At the vdW-DF3-opt1 level, Na2ZnGeCl6 in R3 shows a volume per atom of 24.9 Å3/atom. At the DFT-PBEsol level, tetragonal LuAg$_2$GaS$_4$ in I$\bar{4}$, #82 shows a volume per atom of 22.8 Å3/atom. At the PET-OMat-S (machine-learned potential) level, NiCd3O4 in Pmmm shows a volume per atom of 12.7 Å3/atom. According to DFT-r2SCAN, hexagonal Hf$_5$B$_2$ in P$\bar{6}$m2, #187 has a volume per atom of 16.9 Å3/atom. According to DFT-r2SCAN, YPtSn3 in I4mm has a volume per atom of 25.4 Å3/atom. According to DFT-r2SCAN, monoclinic Mo$_2$Ni$_5$Pt$_2$ in C2/m, #12 has a volume per atom of 12.7 Å3/atom. At the DFT-r2SCAN level, a random mixed crystal of Lu$_{0.208}$Y$_{1.792}$O$_3$ in Ia$\bar{3}$, #206 shows a volume per atom of 14.8 Å3/atom. According to r2SCAN+U, trigonal CdCo$_2$F$_6$ in P$\bar{3}$1m, #162 has a volume per atom of 12.8 Å3/atom. According to DFT-r2SCAN, Nb2Ga3 in Cmcm has a volume per atom of 16.3 Å3/atom. At the DFT (LDA) level, tetragonal YLuO$_2$H$_2$ in P$\bar{4}$m2, #115 shows a volume per atom of 11.3 Å3/atom. According to DFT-r2SCAN, cubic ZrCo$_4$Al in F$\bar{4}$3m, #216 has a volume per atom of 13.0 Å3/atom. According to DFT-r2SCAN, orthorhombic TlBaLaSc$_2$Se$_2$S$_4$ in Cmmm, #65 has a volume per atom of 27.5 Å3/atom. According to DFT-PBEsol, Sc3PbB in Pm-3m has a volume per atom of 19.9 Å3/atom. When it is measured, the volume is 19.75 Å³/atom (diffraction). According to r2SCAN+rVV10, monoclinic Mn$_2$CrSe$_6$ in C2/m, #12 has a volume per atom of 21.3 Å3/atom. According to DFT-HSE06, trigonal K$_2$TiN$_2$ in P$\bar{3}$m1, #164 (-1.2% equibiaxial strain in (0001)) has a volume per atom of 18.1 Å3/atom. According to SevenNet-l3i5 (machine-learned potential), BaMgSe2 in Cmcm has a volume per atom of 30.4 Å3/atom. According to DFT-HSE06, cubic Ti$_4$N in Pm$\bar{3}$m, #221 has a volume per atom of 14.2 Å3/atom. At the HSE06+D3(BJ) level, monoclinic TeSe$_2$ in C2, #5 shows a volume per atom of 26.7 Å3/atom. At the DFT-r2SCAN level, YAlNb2O8 in C2 shows a volume per atom of 10.8 Å3/atom. According to revTPSS, LiAg2Cl3 in Cmcm has a volume per atom of 19.9 Å3/atom. According to r2SCAN+U, monoclinic CsLiUCl$_5$ in C2/c, #15 has a volume per atom of 34.5 Å3/atom. According to DFT-PBEsol, rhombohedral Cu$_2$SiGeAs$_2$Te$_2$ in R3m, #160 ((1,1) superlattice) has a volume per atom of 23.7 Å3/atom. According to r2SCAN+rVV10, monoclinic NbNiTe$_2$ in P2$_1$/c, #14 has a volume per atom of 22.8 Å3/atom. According to DFT-r2SCAN, full-Heusler Fe$_2$HfSi has a volume per atom of 12.5 Å3/atom.